DFT results

| Compound | Symmetry | Method | Lowest zone-centre optic mode frequency (negative when imaginary) [cm-1] | Orientation-averaged linear thermal expansion coefficient α$_{L}$(300 K) [×10⁻⁶ K⁻¹] | Mode-averaged Grüneisen parameter at T = 300 K | Constant-pressure heat capacity (Cp) at 300 K [J/(mol K)] | 298.15 K entropy [J/(mol K)] | experimental value |
|---|---|---|---|---|---|---|---|---|
| Mg3Ca | Fm-3m | r2SCAN | 169.8 | 23.00 | 1.459 | 98.56 | 135.08 | - |
| CdO | P63/mmc | r2SCAN | 95.61 | 7.884 | 1.228 | 43.66 | 55.18 | CdO (Fm-3m): heat capacity = 43.7 J/(mol K) (300 K); CdO (NaCl type, Fm-3m): linear thermal expansion coefficient = 13.2 10⁻⁶/K (mean coefficient on heating, labelled alpha-1000); CdO (rock-salt): standard entropy = 54.8 J/(mol K) (298 K) |
| CuNiP | No. 216 | r2SCAN | 190.1 | 12.96 | 2.051 | 70.95 | 87.93 | - |
| ScNiAl$_{2}$ | No. 63 | PET-OMAD-S (machine-learned potential) | 154.2 | 9.512 | 1.228 | 90.56 | 101.36 | - |